Laboratory data

In the laboratory, Pu2Co (Fe2P type, P-62m, 9 atoms per cell, Co-rich limit) shows a conventional cell volume of 190 Å³.

In the laboratory, PuOI (PbFCl type, P4/nmm, 6 atoms per cell) shows a conventional cell volume of 149 Å³.

According to lab measurements, MgSO4 (Pnma, 24 atoms per cell, 4 K, diffraction) has a conventional cell volume of 271 Å³.

In the laboratory, BeTl2F4 (Pnma, 28 atoms per cell, 100 K, diffraction) shows a conventional cell volume of 464 Å³.

According to lab measurements, MnGaPd2 (Fm-3m, 16 atoms per cell, 130 K, powder X-ray diffraction) has a conventional cell volume of 234 Å³.

In the laboratory, Ba (bcc, Im-3m, 2 atoms per cell) shows a conventional cell volume of 126 Å³.

According to lab measurements, ErTi2Ga4 (I4/mmm, Z = 2, diffraction) has a conventional cell volume of 246 Å³.

According to lab measurements, Sr3Li6Nb2O11 (Pmma, 44 atoms per cell, 298 K, diffraction) has a conventional cell volume of 513 Å³.

In the laboratory, LiH5C3O2 (P21/c, Z = 4, 160 K, diffraction) shows a conventional cell volume of 412 Å³.

According to lab measurements, C7H9Cl3GaN (P-1, 42 atoms per cell, 143 K, diffraction) has a conventional cell volume of 553 Å³.

In the laboratory, Li3N (hexagonal, P6/mmm, Z = 1) shows a conventional cell volume of 45 Å³.

According to lab measurements, Sb2Tl7 (cubic, Im-3m, Z = 6) has a conventional cell volume of 1560 Å³.